With r2SCAN+rVV10 shifted to the HSE06 gap, we obtain for C5H10Ag2N4S2 (space group P2/c) a refractive index at 23° from [001] at a wavelength of 589 nm of 1.75, a refractive index n along [010] at λ = 589 nm of 1.78 and a principal refractive index at 589 nm (25° from a) of 2.12. With DFT-HSE06, we obtain for SrCd2P2 (space group P-3m1) a calculated direct band gap of 1.48 eV and a calculated band gap with SOC of 1.46 eV. As measured, it has a band gap of 1.29 eV (a direct gap, at 298 K, by photoluminescence, on a powder). Calculations on MgMn2O(PO4)2 (space group Pnma) with r2SCAN+U shifted to the HSE06 gap yield a long-wavelength limit of the optical refractive index n_∞ of 1.86, a high-frequency relative permittivity of 3.45, an optical constant n at 589 nm of 1.95, a double refraction at long wavelengths of 0.150, a Δn(589 nm) of 0.180 and a direct-transition absorption onset at α = 1 × 10⁴ cm⁻¹ of 2.94 eV. With r2SCAN + SOC, we obtain for ZnIn2CrF6 (space group I4/mmm) a magnetic anisotropy constant K of 0.42 MJ/m³, a magnetocrystalline anisotropy energy of 0.38 meV per magnetic atom, a magnetocrystalline anisotropy field μ₀H_A of 3.3 T, a magnetic hardness parameter of 2.29, an upper bound on (BH)_max of 20 kJ/m³ and a spin magnetisation of 0.32 T. Calculations on Ba3YInS6 (space group R-3c) with r2SCAN+rVV10 yield a modulus of rigidity of 31.1 GPa, a Young's modulus E of 78.4 GPa, a Poisson's ratio ν of 0.26, a mass density of 4.61 g/cm^3, a bulk modulus of elasticity of 54.6 GPa and a universal anisotropic index of 0.21. Calculations on FeH2Cl2 (space group Cccm) with r2SCAN+U+rVV10 yield a Fe-site V_zz of 18.1 ×10²¹ V/m², a Fe quadrupolar asymmetry parameter η_Q of 0.49, a H-site V_zz of 3.21 ×10²¹ V/m², a H quadrupolar asymmetry parameter η_Q of 0.01, an unsigned quadrupole coupling constant (QCC) of H of 0.222 MHz and a maximum hydrogen nuclear quadrupole resonance (NQR) frequency of 0.167 MHz. Calculations on Ba2PtO4 (space group I4/mmm) with DFT-r2SCAN yield a Ba-site V_zz of -1.85 ×10²¹ V/m², a Ba quadrupolar asymmetry parameter η_Q of 0.00, an unsigned quadrupole coupling constant (QCC) of Ba of 10.6 MHz and a maximum barium nuclear quadrupole resonance (NQR) frequency of 5.28 MHz. With r2SCAN+rVV10, we obtain for Tl2GeSe3 (space group P-1) a bulk elastic modulus of 22 GPa. With r2SCAN+rVV10 with HSE06 band edges, we obtain for tin monosulfide (100) (Pnma) covered by tantalum nitride (10-11) (P-6m2) (remark: this method failed a lab check: a barrier's change between two metals on one substrate) an n-type Schottky barrier height of -0.10 eV and a p-type Schottky barrier height of 1.33 eV. With r2SCAN+rVV10 with HSE06 band edges, we obtain for interstitial hydrogen (H_i) in rubidium triiodide (RbI3) (space group Pnma) (in the growth that favours it most) a formation energy E_f of the defect with charge +1 for a Fermi level at the top of the valence band of 0.35 eV, a formation energy E_f of the defect with charge 0 for a Fermi level at the top of the valence band of 1.43 eV and a formation energy E_f of the defect with charge -1 for a Fermi level at the top of the valence band of 2.63 eV. Calculations on rock-salt rubidium iodide (space group Fm-3m) with optB86b-vdW yield a rigidity modulus μ of the isotropic aggregate of 5.64 GPa, an isotropic modulus of elasticity E of 14.6 GPa, a polycrystalline Poisson's ratio ν of 0.297, an elastic tensor component C11 of 31.9 GPa, an elastic tensor component C12 of 2.1 GPa and an elastic tensor component C13 of 2.1 GPa. Measurements on RbI (Fm-3m) find a shear modulus of 5 GPa, a Young's modulus of 13.04 GPa (NaCl structure, polycrystal, 298 K, Voigt-Reuss-Hill average of single-crystal constants, from single-crystal elastic constants), a Poisson's ratio of 0.303 (rock salt, 298 K, Hill average of measured single-crystal constants, ultrasonic pulse), a C11 of 25.6 GPa (single crystal, 298 K, adiabatic) and a C12 of 3.776 GPa (300 K). Calculations on MgZnCdSe2Te (space group P1) with DFT-PBEsol yield a mass density of 4.934 g/cm^3, an average nearest-neighbor distance ⟨d_NN⟩ of 2.530 angstrom, a cell parameter a of 7.352 angstrom, a unit-cell edge length b of 7.370 angstrom, a cell parameter along the c axis of 7.384 angstrom and an average nearest-neighbor distance around Zn (CN = 4) of 2.519 angstrom. With DFT-r2SCAN, we obtain for ZnSnAsP (space group Cc) a Zn-site V_zz of -1.67 ×10²¹ V/m², a Zn quadrupolar asymmetry parameter η_Q of 0.80, an unsigned quadrupole coupling constant (QCC) of Zn of 4.93 MHz, a maximum zinc nuclear quadrupole resonance (NQR) frequency of 1.35 MHz, a Sn-site V_zz of 0.47 ×10²¹ V/m² and a Sn quadrupolar asymmetry parameter η_Q of 0.30. Calculations on Y2ScAlO6 (space group P2_1/c) with DFT-r2SCAN yield a root-mean-square displacement of aluminum atoms along a at 298 K of 0.059 angstrom, a r.m.s. amplitude of vibration of aluminum parallel to the b axis at 298 K of 0.059 angstrom, an rms displacement of Al along c at 298 K of 0.057 angstrom, a root-mean-square displacement of oxygen atoms along a at 298 K of 0.072 angstrom, a r.m.s. amplitude of vibration of oxygen parallel to the b axis at 298 K of 0.070 angstrom and an rms displacement of O along c at 298 K of 0.072 angstrom. With DFT-r2SCAN, we obtain for NaLaRu2O8 (space group P1) an electron effective mass at 18° from the b axis of 16 m₀, an effective mass of electrons at an angle of 9° to the normal of the ab plane of 32 m₀ and an electron mass 16° off the a-axis of 37 m₀. Calculations on a carbon-on-phosphorus substitution (CP) in skutterudite iridium triphosphide (in the growth that favours it most) with r2SCAN with HSE06 band edges yield a formation energy E_f of the defect with charge 0 for a Fermi level at the top of the valence band of 2.62 eV and a formation energy E_f of the defect with charge -1 for a Fermi level at the top of the valence band of 2.63 eV. With DFT-r2SCAN, we obtain for MgPa2O6 (space group Pnnm) an energy offset between the first and second valence bands of 0.19 eV. Calculations on Ge(SeO3)2 (space group P2_1/c) (at 600 K) with DFT-r2SCAN yield a frequency ω at which the normalized cumulative κ_L of 100 nm grains reaches 50% of 68 1/cm and a frequency ω at which the normalized cumulative κ_L of 100 nm grains reaches 90% of 183 1/cm. With SCAN+rVV10, we obtain for SnPbSe4O12 (space group P-1) an E_form of -1.07 eV atom⁻¹. With r2SCAN+rVV10 with HSE06 band edges, we obtain for a calcium-site vacancy (VCa) in CaLaAgTe3 (space group P2_1/m) (in the growth that favours it most) a formation energy E_f of the defect with charge +2 for a Fermi level at the top of the valence band of 1.92 eV, a formation energy E_f of the defect with charge -1 for a Fermi level at the top of the valence band of 2.08 eV and a formation energy E_f of the defect with charge -2 for a Fermi level at the top of the valence band of 2.44 eV. Calculations on Cu2SiO3 (space group Cmcm) with DFT-r2SCAN yield a magnetic moment of 0.00 μB/atom. With DFT-r2SCAN, we obtain for La2O(CN2)2 (space group C2/c) an average frequency weighted by the La partial VDOS of 128 1/cm, an average frequency weighted by the C partial VDOS of 860 1/cm, an average frequency weighted by the O partial VDOS of 346 1/cm and an average frequency weighted by the N partial VDOS of 552 1/cm. Calculations on dysprosium disilicate (Dy2Si2O7) (space group P-1) with DFT-r2SCAN yield a C11 of 255 GPa, a C12 of 85.0 GPa, a C13 of 114 GPa, a C22 of 279 GPa, a C23 of 69.5 GPa and a C33 of 223 GPa. Calculations on Ni2IrSb6 (space group P-31m) with DFT-r2SCAN yield an E_form of -0.23 eV atom⁻¹.